Simulation summary

Crystal; Space group; System; Method; Result; lab value
Sb(0001)/WSe2 monolayer contact; -; -; r²SCAN+rVV10; "unrelaxed work of separation W_sep 0.258 J/m^2; out-of-plane spacing between the 2D layer and the electrode 3.53 angstrom; work function Φ of the contact 4.21 eV; vacuum level with the sheet relative to that without it -0.0903 eV"; -
CdZnTeSe; P3m1, No. 156; -; r²SCAN+rVV10; ΔE(VB1–VB2) 0.00 eV; -
ZrRu on ZnO(10-10); -; -; r2SCAN; areal energy density of the interface -1.90 J/m^2; -
rock-salt gallium nitride; -; +1.5% biaxial strain in the (110) plane; HSE06; volume per atom 9.5 Å^3/atom; unstrained GaN (P63mc): volume 11.52 Å³/atom (diffraction)